First-principles data

At the DFT (r2SCAN) level, Sr5As2S2 [Cmcm, #63] shows a density ρ of 3.81 g/cm^3, an energy relative to the most stable decomposition products of 54 meV/atom and an E_coh per atom of 4.08 eV per atom.

According to DFT (r2SCAN), WO3 [P6mm] has a density ρ of 6.34 g/cm^3, an energy relative to the most stable decomposition products of 19 meV/atom and an E_coh per atom of 6.42 eV per atom. When WO3 (P21/c) is measured, the cohesive energy is 2439.8 kJ/mol (standard enthalpy of atomisation at 298 K). When WO3 (monoclinic, P21/c) is measured, the density is 7.2 g/cm³.

At the DFT (r2SCAN) level, Ca2Pd4Sn3Sb [P-4m2, #115] shows a density ρ of 7.25 g/cm^3.

According to DFT (r2SCAN), ordered K0.5Na0.5TcO3 [P4/mmm, #123] has a density ρ of 5.12 g/cm^3, an energy relative to the most stable decomposition products of 19 meV/atom, an E_coh per atom of 4.93 eV per atom and a DOS at the Fermi level of 0.26 per eV per atom.

According to r2SCAN+rVV10, ZrNF [P2_1/c, #14] has a density ρ of 5.47 g/cm^3, an energy relative to the most stable decomposition products of -89 meV/atom and an E_coh per atom of 6.78 eV per atom.

According to r2SCAN+rVV10, HgB2Se2 [P-3m1] has a density ρ of 6.78 g/cm^3, an energy relative to the most stable decomposition products of 71 meV/atom and an E_coh per atom of 3.91 eV per atom.

At the DFT (r2SCAN) level, TaNi4PtTe2 [I4/mmm, #139] shows a density ρ of 10.11 g/cm^3, an E_coh per atom of 4.96 eV per atom and a DOS at the Fermi level of 0.442 per eV per atom.

At the SCAN level, ZnAl2SnP4 [I-4, #82] shows a density ρ of 3.52 g/cm^3.

At the DFT (r2SCAN) level, YCuSn [P63mc] shows a density ρ of 6.979 g/cm^3, an average nearest-neighbor distance ⟨dNN⟩ of 2.764 angstrom, an a-axis length of 4.512 angstrom, a c lattice constant of 7.319 angstrom and an average of the 14 shortest interatomic distances from the Y site of 3.265 angstrom. As measured, it has a = 4.513, c = 7.274 Å (powder and single-crystal XRD).

At the DFT-PBEsol level, Ta2Ru [I4/mmm] shows a density ρ of 15.82 g/cm^3, an energy relative to the most stable decomposition products of 18 meV/atom and a DOS at the Fermi level of 0.97 per eV per atom.

According to DFT (r2SCAN), beta-LiAl has a density ρ of 1.77 g/cm^3, an energy relative to the most stable decomposition products of -16 meV/atom, an E_coh per atom of 2.78 eV per atom and a DOS at the Fermi level of 0.16 per eV per atom. In the lab, LiAl (Fd-3m) shows a density of 1.725 g/cm³ (δ, cubic).

At the r2SCAN+rVV10 level, Hf0.36Ta0.29Al0.18Zr0.17O2.06 glass (remark: a learned potential made the glass) shows a density ρ of 7.533 g/cm^3, an E of 141.885 GPa, a cation coordination number (mean) of 5.975, a mean bond distance of 2.037 angstrom and a ΔEf of -3.409 eV per atom.

According to r2SCAN+rVV10, Si0.82Al0.18O1.91 glass (remark: a learned potential made the glass) has a density ρ of 2.277 g/cm^3, an E of 71.434 GPa, a cation coordination number (mean) of 4.015, a mean bond distance of 1.639 angstrom and a ΔEf of -2.992 eV per atom.

At the r2SCAN+rVV10 level, La5P4Te [Immm] shows a density ρ of 5.46 g/cm^3, an energy relative to the most stable decomposition products of 20 meV/atom, an E_coh per atom of 5.63 eV per atom and a DOS at the Fermi level of 0.23 per eV per atom.

At the r2SCAN+U level, Na2Cu2F7 [Imma, #74] shows a density ρ of 3.83 g/cm^3 and an energy relative to the most stable decomposition products of -7 meV/atom.

At the DFT (r2SCAN) level, C16 Zr2Fe shows a density ρ of 6.94 g/cm^3, an energy relative to the most stable decomposition products of 112 meV/atom, an E_coh per atom of 5.34 eV per atom and a DOS at the Fermi level of 1.25 per eV per atom.

At the DFT (r2SCAN) level, BaMgO2 [P4/nmm] (remark: elastically unstable) shows a density ρ of 5.32 g/cm^3.

According to r2SCAN+rVV10, Sn0.07Ge0.15Sb0.16Se0.62 glass (remark: a learned potential made the glass) has a density ρ of 4.809 g/cm^3, an E of 18.752 GPa, an average coordination number of 2.610, a mean bond distance of 2.540 angstrom and a ΔEf of -0.233 eV per atom.

According to r2SCAN+rVV10, PdGeSb2S6 [C2/m, #12] has a density ρ of 4.13 g/cm^3, an energy relative to the most stable decomposition products of 45 meV/atom and an E_coh per atom of 3.58 eV per atom.

At the DFT (r2SCAN) level, CaCuSnS2 [P2_1/m, #11] shows a density ρ of 4.41 g/cm^3, an energy relative to the most stable decomposition products of 52 meV/atom, an E_coh per atom of 4.16 eV per atom and a DOS at the Fermi level of 0.09 per eV per atom.

At the DFT (r2SCAN) level, Mn7Co [Im-3m, #229] shows a density ρ of 6.58 g/cm^3, an energy relative to the most stable decomposition products of 66 meV/atom, an E_coh per atom of 3.43 eV per atom and a DOS at the Fermi level of 0.84 per eV per atom.

At the DFT (r2SCAN) level, CuSi2 [C2/m] shows a density ρ of 4.00 g/cm^3, an energy relative to the most stable decomposition products of 53 meV/atom, an E_coh per atom of 4.39 eV per atom and a DOS at the Fermi level of 0.10 per eV per atom.

According to DFT (r2SCAN), Co2Be [Pnma, #62] has a density ρ of 7.16 g/cm^3, an E_coh per atom of 4.46 eV per atom and a DOS at the Fermi level of 0.70 per eV per atom.

According to r2SCAN+U, alpha-CoV2O6 has a density ρ of 4.24 g/cm^3 and an energy relative to the most stable decomposition products of -4 meV/atom.